{"compound": "tetragonal NbSnTa", "space_group": "I4mm", "method": "r2SCAN", "volume [Å³ per atom]": 19.1}
{"compound": "cubic CuF6HgRb", "space_group": "F-43m", "method": "r2SCAN", "volume [Å³ per atom]": 16.0}
{"compound": "Ag2BeSiTe4", "space_group": "I-4", "method": "r2SCAN", "volume [Å³ per atom]": 28.1}
{"compound": "trigonal AlN2Sc", "space_group": "P3m1", "method": "PET-OMat-S+D3(BJ) (machine-learned potential)", "volume [Å³ per atom]": 12.3}
{"compound": "orthorhombic CuO2Pb", "space_group": "Imma", "method": "r2SCAN", "volume [Å³ per atom]": 14.2}
{"compound": "LaRuC2", "space_group": "Cmcm", "method": "r2SCAN", "volume [Å³ per atom]": 14.3}
{"compound": "orthorhombic BiCu", "space_group": "Pmma", "method": "vdW-DF-cx", "volume [Å³ per atom]": 21.2}
{"compound": "tetragonal Cu3LiSe3", "space_group": "I4/mmm", "method": "r2SCAN+rVV10", "volume [Å³ per atom]": 18.9}
{"compound": "monoclinic Cs3NiS3", "space_group": "C2/m", "method": "r2SCAN", "volume [Å³ per atom]": 34.3}
{"compound": "orthorhombic CsKP2Pt", "space_group": "Cmcm", "method": "r2SCAN+rVV10", "volume [Å³ per atom]": 27.6}
{"compound": "rhombohedral BaS4Sn3", "space_group": "R3m", "method": "r2SCAN+rVV10", "volume [Å³ per atom]": 27.4}
{"compound": "rhombohedral Ga3KO5", "space_group": "R32", "method": "r2SCAN", "volume [Å³ per atom]": 11.2}
{"compound": "NaThCoH6", "space_group": "F-43m", "method": "r2SCAN", "volume [Å³ per atom]": 9.4}
{"compound": "PtCuAl2", "space_group": "P2/m", "method": "PET-OMAD-S (machine-learned potential)", "volume [Å³ per atom]": 14.0}
{"compound": "tetragonal MgO2Zn", "space_group": "P4/mmm", "system": "+2.4% biaxial strain in the (001) plane", "method": "PW91", "volume [Å³ per atom]": 10.1}
{"compound": "monoclinic BiO4P", "space_group": "Cm", "method": "r2SCAN", "volume [Å³ per atom]": 13.4, "observed": "BiO4P (P21/m): volume 13.44 Å³/atom (diffraction)"}